Compound & Space group & System & Functional & Average volume per atom [A^3/atom] & expt. \\
\hline
MoCo8 & I4/mmm & - & DFT-r2SCAN & 11 & - \\
SrCa2P2 & P-3m1 & - & DFT-HSE06 & 29 & - \\
hexagonal close-packed zirconium & - & - & vdW-DF3-opt2 & 23 & volume = 23.28 Å³/atom (diffraction) \\
tetragonal AlGa₂InP₄ & I4̄2m & - & SevenNet-0 (machine-learned potential) & 22 & - \\
HfZrMoCu & P4mm & - & HISS & 18 & - \\
tetragonal NiYP₂ & I4̄m2 & - & r2SCAN+rVV10 & 16 & - \\
Rb3HClF & P21/m & - & r2SCAN+rVV10 & 28 & - \\
orthorhombic FeHfB₂ & Pnma & - & DFT-r2SCAN & 10 & - \\
orthorhombic FeCr₁₄V & Cmmm & - & DFT-r2SCAN & 13 & - \\
tetragonal Pb₅SSe₃Te & I4mm & - & PET-OMAD-S (machine-learned potential) & 29 & - \\
KCrTeO6 & P312 & at 5 GPa & MACE-MPA-0+D3(BJ) (machine-learned potential) & 14 & - \\
monoclinic Si₄PN₃ & C2/m & - & DFT-HSE06 & 14 & - \\
Y8Ge3Se5 & R-3m & - & DFT-PBEsol & 24 & - \\
tetragonal Co₃Zr₂Sc & P4/mmm & - & DFT-r2SCAN & 16 & - \\
orthorhombic NiZrP₂ & Pnma & - & DFT-r2SCAN & 15 & - \\
tetragonal SnHfTe₄ & I4̄ & - & DFT (LDA) & 35 & - \\
Cu3Sn & P63/mmc & -2% biaxial strain in the (0001) plane & DFT-r2SCAN & 14 & unstrained Cu3Sn (Cmcm): volume = 14.28 Å³/atom (293 K, diffraction) \\
orthorhombic GaCuSTe & I2₁2₁2₁ & - & PET-OMAD-S (machine-learned potential) & 22 & - \\
orthorhombic Re₂TiB₄ & Immm & - & DFT-r2SCAN & 9 & - \\
orthorhombic PtNiV & Pmmm & - & DFT-r2SCAN & 13 & - \\
monoclinic BaN & C2/m & - & rev-vdW-DF2 & 29 & - \\
monoclinic Bi₄S₃Te₃ & Cm & ε_biax = +3% in the (0001) plane & PET-OMat-S+D3(BJ) (machine-learned potential) & 30 & - \\
rhombohedral Rh₃NaRb₂F₁₂ & R3̄m & - & DFT-r2SCAN & 16 & - \\
hexagonal LiSiB & P6̄m2 & - & DFT-r2SCAN & 11 & - \\